{"formula": "SrSbBiO6", "sg": "#149", "case": "+1.5% uniaxial strain along [11-20]", "xc": "DFT (PBEsol)", "lowest optical phonon at the zone centre (negative if imaginary) [cm⁻¹]": 105.0, "mean electronic relative permittivity": 4.063, "long-wavelength refractive index (mean over directions)": 2.016}
{"formula": "hexagonal perovskite Ta4Ba5O15", "case": "at 600 K", "xc": "DFT (r2SCAN)", "frequency below which heat is carried (50%) [cm-1]": 59, "frequency below which heat is carried (90%) [cm-1]": 328}
{"formula": "HgP2", "sg": "Pna21", "case": "electrons", "xc": "HSE06 with spin–orbit coupling", "Seebeck coefficient at 300 K (doping 1e+18 per cm³) [μV/K]": -542, "Seebeck coefficient at 300 K (doping 1e+19 per cm³) [μV/K]": -348, "Seebeck coefficient at 300 K (doping 1e+20 per cm³) [μV/K]": -176, "Seebeck coefficient at 300 K (doping 1e+21 per cm³) [μV/K]": -55}
{"formula": "BaNi2Si", "sg": "Pmmn", "xc": "DFT (r2SCAN)", "remark": "metallic, and in good metals electrons carry most of the heat", "electronic thermal conductivity by Wiedemann Franz at 300 K [W/(m K)]": 40, "bulk over shear modulus": 2.85, "longitudinal sound speed [km/s]": 4.15, "transverse sound speed [km/s]": 2.03, "mean sound speed [km/s]": 2.28, "Debye temperature [K]": 251, "minimum lattice thermal conductivity [W/(m K)]": 0.62}
{"formula": "Sc(SO4)(OH)", "sg": "C2/c", "xc": "DFT (r2SCAN)", "mean Bader charge (Sc) [e]": 2.22, "mean Bader charge (H) [e]": 0.61, "mean Bader charge (S) [e]": 4.15, "mean Bader charge (O) [e]": -1.40}
{"formula": "Nb4GeC3", "sg": "#194", "xc": "DFT (r2SCAN)", "electrons per atom (filled shells, Nb 4d)": 4.0, "electrons per atom (filled shells, Ge 4s)": 1.4, "band centre from the Fermi level (filled shells, Ge 4s) [eV]": -9.11, "electrons per atom (filled shells, Ge 4p)": 2.7, "band centre from the Fermi level (filled shells, Ge 4p) [eV]": -3.59, "electrons per atom (filled shells, C 2p)": 3.2}
{"formula": "NiBaO2", "sg": "#63", "case": "+1.2% shear strain between [001] and [010]", "xc": "DFT (r2SCAN)", "energy relative to the unstrained cell [meV/atom]": 0.165, "shear stress [GPa]": 0.276}
{"formula": "B-type Sc2O3", "sg": "C2/m", "case": "interstitial O, in the growth that favours it most", "xc": "r2SCAN with HSE06 band edges", "formation energy with Fermi level in mid gap [eV]": 2.00}
{"formula": "AlB2-type MgB2", "sg": "P6/mmm", "xc": "r2SCAN+D4", "lattice constant a [Å]": 3.060, "lattice constant c [Å]": 3.494, "observed": "a = 3.086, c = 3.521 Å (hexagonal, P6/mmm, powder, 300 K, diffraction)"}
{"formula": "melt-quenched amorphous In0.57Mg0.3Al0.13O1.35", "xc": "r2SCAN+rVV10", "remark": "a learned potential made the glass", "mean Born charge (Al) [e]": 2.69, "mean Born charge (In) [e]": 3.14, "mean Born charge (Mg) [e]": 2.05, "mean Born charge (O) [e]": -2.03}
{"formula": "paratellurite (TeO2)", "case": "point defect S(O)", "xc": "r2SCAN with HSE06 band edges", "remark": "further charges may be stable", "transition level above valence band (+4/0) [eV]": 1.38, "transition level below conduction band (+4/0) [eV]": 2.78, "transition level above valence band (0/-2) [eV]": 3.25, "transition level below conduction band (0/-2) [eV]": 0.91}
{"formula": "Cs2Ni(SO4)2·6H2O", "sg": "P21/c", "xc": "r2SCAN+U and HSE06", "strongest infrared line [cm-1]": 3393, "strongest infrared line's intensity [km/mol]": 3291, "total infrared intensity [km/mol]": 27836, "highest polar longitudinal frequency [cm-1]": 3508}
{"formula": "Pt2Mn(107) slab", "sg": "#139", "xc": "DFT (r2SCAN)", "work function [eV]": 5.0}
{"formula": "Zn2Ni6Zr3", "sg": "#229", "xc": "DFT (r2SCAN)", "colour CIELAB (L*)": 84, "colour CIELAB (a*)": 0.00, "colour CIELAB (b*)": 4, "colour CIELAB (C*)": 4}
{"formula": "ZnMg3O4", "sg": "#123", "xc": "hybrid DFT (HSE06)", "remark": "doubtful: it includes the strain energy of another functional's geometry", "formation energy [eV per atom]": -2.5}
{"formula": "C10H8N8", "sg": "P-1", "xc": "r2SCAN+rVV10", "volume [Å³ per atom]": 9}
{"formula": "LuSeO3F(010) slab", "sg": "#11", "case": "6.9 Å film", "xc": "DFT (PBEsol)", "surface energy [J/m²]": 0.4}
{"formula": "VPO4", "sg": "Pnma", "xc": "r2SCAN with spin–orbit coupling", "magnetic anisotropy constant [MJ/m³]": 0.11, "magnetic anisotropy energy [meV per magnetic atom]": 0.048}
{"formula": "Sr2SnO4", "sg": "Cmce", "case": "(001) surface, ending in half a plane of O over O, from the bulk band edges", "xc": "hybrid DFT (HSE06)", "surface electron affinity [eV]": 2.5}
{"formula": "CrCoLi2O4", "sg": "#12", "xc": "DFT (PBEsol)", "formation energy [eV per atom]": -1.9}
{"formula": "HgAg2GeS3Te", "sg": "#8", "case": "+1.5% biaxial strain in the (001) plane", "xc": "evGW0@r2SCAN", "remark": "doubtful", "theoretical smallest direct gap [eV]": 0.697}
{"formula": "BaPbCu2F8", "sg": "I422", "xc": "r2SCAN+U", "electrons per atom (filled shells, Cu 3d)": 9.1, "band centre from the valence band top (filled shells, Cu 3d) [eV]": -2.83, "electrons per atom (filled shells, F 2p)": 5.7, "band centre from the valence band top (filled shells, F 2p) [eV]": -2.59}
{"formula": "SrSnP2O8", "sg": "#15", "case": "point defect O(i)", "xc": "r2SCAN with HSE06 band edges", "transition level above valence band (+2/+1) [eV]": 0.23, "transition level below conduction band (+2/+1) [eV]": 5.60, "transition level above valence band (+1/0) [eV]": 1.67, "transition level below conduction band (+1/0) [eV]": 4.16, "transition level above valence band (0/-1) [eV]": 3.40, "transition level below conduction band (0/-1) [eV]": 2.43}
{"formula": "Ba3B2N4", "sg": "P212121", "case": "electrons", "xc": "r2SCAN with spin–orbit coupling", "Seebeck coefficient at 900 K (doping 1e+18 per cm³) [μV/K]": -659, "Seebeck coefficient at 900 K (doping 1e+19 per cm³) [μV/K]": -460, "Seebeck coefficient at 900 K (doping 1e+20 per cm³) [μV/K]": -264, "Seebeck coefficient at 900 K (doping 1e+21 per cm³) [μV/K]": -92}
{"formula": "GaCu2Ca", "sg": "#166", "xc": "hybrid DFT (HSE06)", "density of states within about 0.2 eV of the Fermi level [states/eV per atom]": 0.336, "mean Fermi velocity [10⁵ m/s]": 8.797, "shear modulus (Hill average) [GPa]": 31.41, "Young's modulus (Hill average) [GPa]": 79.31, "elastic constant C11 [GPa]": 149.5, "elastic constant C12 [GPa]": 48.68}
{"formula": "HfCu4In", "sg": "F-43m", "xc": "DFT (r2SCAN)", "states at the Fermi level [per eV per atom]": 0.50}
{"formula": "Re(0001) on TiO2(101) (anatase structure)", "xc": "r2SCAN+rVV10", "remark": "this method failed a lab check: a work of adhesion's change between two substrates", "work of separation [J/m²]": 1.24, "work of adhesion (at most twice the metal's surface energy) [J/m²]": 1.24, "contact angle [degrees]": 128}
{"formula": "Sn2CoO5", "sg": "#63", "xc": "r2SCAN+U", "net magnetic moment [μB per atom]": 0.0}
{"formula": "RhSrGe3", "sg": "#107", "xc": "DFT (r2SCAN)", "superconducting gap [meV]": 0.087, "London penetration depth [nm]": 56, "coherence length [nm]": 1100, "Sommerfeld coefficient with phonon enhancement [mJ/(K² mol of formula units)]": 5.8, "states of both spins at Fermi level [per eV per atom]": 0.34, "plasma energy [eV]": 4.2}
{"formula": "Mo2Ta2O11", "sg": "#166", "xc": "r2SCAN+rVV10", "exfoliation energy [meV/Å²]": 31.6, "exfoliation energy [meV/atom]": 58, "layer ionisation energy [eV]": 8.98, "layer electron affinity [eV]": 5.75}
{"formula": "amorphous Sn79Ga21 oxide", "xc": "r2SCAN+rVV10", "remark": "a learned potential made the glass", "Cahill-Pohl minimum thermal conductivity at 300 K [W/(m K)]": 1.0, "Cahill-Pohl minimum thermal conductivity at high temperature [W/(m K)]": 1.1, "longitudinal speed of sound [km/s]": 5.40, "transverse speed of sound [km/s]": 2.81}
{"formula": "C12H28N2O4Pd", "sg": "#2", "xc": "r2SCAN+rVV10", "energy above hull [meV/atom]": 95, "cohesive energy [eV/atom]": 4.24, "density [g/cm³]": 1.54}